Simulation summary

VAsBr, atomically thin sheet, bilayer, 180° twist, As on top of V | PBE+D3(BJ) | N(E) within ~0.2 eV of EF 0.612 states/eV per atom | DOS spin polarization near EF -22.10 % | highest spin moment of any atom 0.753 Bohr magnetons | interlayer binding energy of the bilayer 0.563 J/m2
fcc Al (001), slab thickness = 4.0 Å | WC | N(E) within ~0.2 eV of EF 0.535 states/eV per atom
AlB2-type YB2 [P6/mmm] | DFT-r2SCAN | N(E) within ~0.2 eV of EF 0.286 states/eV per atom | average Fermi velocity 6.494 10⁵ m/s | intraband plasma frequency ωp (isotropic average) 5.213 eV | basal-plane Drude plasma energy ħω_p 5.402 eV | Drude plasma frequency for light polarized along c 4.815 eV | bulk resistivity × MFP, directional mean 12.21 10⁻¹⁶ Ω m²
hcp Y, at a pressure of 3 GPa | DFT-PBEsol | N(E) within ~0.2 eV of EF 1.881 states/eV per atom | average Fermi velocity 2.685 10⁵ m/s | intraband plasma frequency ωp (isotropic average) 4.475 eV | basal-plane Drude plasma energy ħω_p 3.794 eV | Drude plasma frequency for light polarized along c 5.593 eV | bulk resistivity × MFP, directional mean 8.865 10⁻¹⁶ Ω m²
AuIn2 [Fm-3m], +0.8% biaxial strain in the (001) plane | PBE+D3(BJ) | N(E) within ~0.2 eV of EF 0.344 states/eV per atom | average Fermi velocity 11.44 10⁵ m/s
face-centered cubic Ir, -1.5% (001) biaxial strain | DFT-r2SCAN | N(E) within ~0.2 eV of EF 0.856 states/eV per atom | average Fermi velocity 8.352 10⁵ m/s | intraband plasma frequency ωp (isotropic average) 11.04 eV | basal-plane Drude plasma energy ħω_p 10.96 eV | Drude plasma frequency for light polarized along c 11.20 eV | bulk resistivity × MFP, directional mean 3.654 10⁻¹⁶ Ω m² [experiment: Ir (Fm-3m): product of resistivity and mean free path = 3.8 10⁻¹⁶ Ω m² (film, 295 K, by Fuchs' model, Fuchs-Sondheimer fit of resistivity against thickness)]
tetragonal SrIn₄ [I4/mmm, No. 139] | DFT-PBEsol | N(E) within ~0.2 eV of EF 0.274 states/eV per atom
tetragonal PdPtGe [I-4m2, No. 119] | DFT-PBE | N(E) within ~0.2 eV of EF 0.288 states/eV per atom | average Fermi velocity 9.435 10⁵ m/s
orthorhombic TiW [Cmmm, No. 65], +1.6% biaxial strain parallel to (010), zero out-of-plane strain | TPSS | N(E) within ~0.2 eV of EF 1.434 states/eV per atom | average Fermi velocity 3.839 10⁵ m/s
alpha-Ti [P63/mmc], +1.6% biaxial strain in the (0001) plane | AM05 | N(E) within ~0.2 eV of EF 1.096 states/eV per atom | average Fermi velocity 2.676 10⁵ m/s | intraband plasma frequency ωp (isotropic average) 3.949 eV | basal-plane Drude plasma energy ħω_p 3.998 eV | Drude plasma frequency for light polarized along c 3.850 eV | bulk resistivity × MFP, directional mean 11.37 10⁻¹⁶ Ω m² [experiment: unstrained Ti (P63/mmc): plasma energy = 2.52 eV (Drude fit by eye to infrared optical constants)]
tetragonal Ti₂ZrC₃ [I4/mmm, No. 139] | DFT-PBE | N(E) within ~0.2 eV of EF 0.140 states/eV per atom
tetragonal ZrZn₂Ge [P4/mmm, No. 123] | DFT-PBEsol | N(E) within ~0.2 eV of EF 0.315 states/eV per atom | average Fermi velocity 7.424 10⁵ m/s
monoclinic FeTaSe₄ [Cm, No. 8] | PBE+D3(BJ) | N(E) within ~0.2 eV of EF 0.311 states/eV per atom
γ-TiCu [P4/nmm], (101) surface, 13.8 Å film | DFT-PBE | N(E) within ~0.2 eV of EF 0.822 states/eV per atom
cubic YAu [Pm-3m, No. 221], at the lattice parameters of LuAu | DFT-r2SCAN | N(E) within ~0.2 eV of EF 0.517 states/eV per atom | average Fermi velocity 6.859 10⁵ m/s | intraband plasma frequency ωp (isotropic average) 5.738 eV | bulk resistivity × MFP, directional mean 11.61 10⁻¹⁶ Ω m²
trigonal TiHfCN [P3m1, No. 156] | DFT (LDA) | N(E) within ~0.2 eV of EF 0.394 states/eV per atom | average Fermi velocity 4.052 10⁵ m/s
ThRhAl [P-62m], (10-10) surface, 6.1 Å film | DFT-r2SCAN | N(E) within ~0.2 eV of EF 0.599 states/eV per atom
rhombohedral RuCo₃Si₄ [R3, No. 146], +3% (10-10) biaxial strain | DFT-PBE | N(E) within ~0.2 eV of EF 0.479 states/eV per atom | DOS spin polarization near EF -54.93 % | highest spin moment of any atom 0.343 Bohr magnetons
ZrWGe2 [P-6m2] | DFT-PBE | N(E) within ~0.2 eV of EF 0.888 states/eV per atom | average Fermi velocity 3.719 10⁵ m/s
hexagonal InCu₂Sb [P-6m2, No. 187] | DFT-PBEsol | N(E) within ~0.2 eV of EF 0.294 states/eV per atom | average Fermi velocity 10.09 10⁵ m/s | polycrystalline shear modulus in the Voigt-Reuss-Hill approximation 37.09 GPa | Young's modulus (Voigt–Reuss–Hill average) 98.08 GPa | elastic tensor component C11 131.2 GPa | elastic tensor component C12 86.00 GPa
rock-salt SnP | DFT-PBEsol | N(E) within ~0.2 eV of EF 0.316 states/eV per atom | average Fermi velocity 14.04 10⁵ m/s | intraband plasma frequency ωp (isotropic average) 8.916 eV | bulk resistivity × MFP, directional mean 8.856 10⁻¹⁶ Ω m²
cubic YC₆ [Pm-3m, No. 221] | DFT-PBEsol | N(E) within ~0.2 eV of EF 0.215 states/eV per atom
fcc Ca, +2% biaxial strain parallel to (111), zero out-of-plane strain | AM05 | N(E) within ~0.2 eV of EF 1.310 states/eV per atom | average Fermi velocity 3.854 10⁵ m/s | intraband plasma frequency ωp (isotropic average) 4.138 eV | Drude plasma frequency for light polarized along c 4.076 eV | bulk resistivity × MFP, directional mean 12.70 10⁻¹⁶ Ω m² | ρλ perpendicular to the c-axis 12.82 10⁻¹⁶ Ω m²
tetragonal Ti₂VCN₂ [I4mm, No. 107] | r2SCAN+SOC | N(E) within ~0.2 eV of EF 0.449 states/eV per atom
tetragonal Hf₂Pd [I4/mmm, No. 139], +0.5% (001) biaxial strain | DFT-PBEsol | N(E) within ~0.2 eV of EF 0.582 states/eV per atom | average Fermi velocity 4.934 10⁵ m/s | intraband plasma frequency ωp (isotropic average) 4.725 eV | basal-plane Drude plasma energy ħω_p 4.788 eV | Drude plasma frequency for light polarized along c 4.598 eV | bulk resistivity × MFP, directional mean 12.26 10⁻¹⁶ Ω m²
half-Heusler MgPtSb [F-43m] | WC | N(E) within ~0.2 eV of EF 0.415 states/eV per atom | average Fermi velocity 8.009 10⁵ m/s
tetragonal TiTaMoAl₅ [P4/mmm, No. 123] | DFT-r2SCAN | N(E) within ~0.2 eV of EF 0.531 states/eV per atom
AuCu3-type LuPd₃ | DFT-PBE (remark: doubtful) | N(E) within ~0.2 eV of EF 0.571 states/eV per atom
hexagonal NbWSi [P-62m, No. 189] | DFT-PBE | N(E) within ~0.2 eV of EF 0.385 states/eV per atom
cubic perovskite YRh₃B, at the lattice parameters of LaRh₃B | DFT (LDA) | N(E) within ~0.2 eV of EF 0.726 states/eV per atom
tetragonal Ta₂IrCu [I4/mmm, No. 139] | DFT-PBE | N(E) within ~0.2 eV of EF 0.742 states/eV per atom | average Fermi velocity 4.490 10⁵ m/s
cubic WRu₂In [Fm-3m, No. 225], at the lattice parameters of WRu₂Al | r2SCAN+SOC | N(E) within ~0.2 eV of EF 1.050 states/eV per atom | average Fermi velocity 2.150 10⁵ m/s